zinc-blende AlAs, (111) plane strained biaxially by +1.6% by GFN1-xTB (tight binding) -> average volume per atom 22.1 Å^3/atom [expt.: unstrained AlAs (F-43m): volume = 22.67 Å³/atom (diffraction)]
CsTl₄F₅ in No. 12 by r²SCAN+rVV10 -> average volume per atom 22.1 Å^3/atom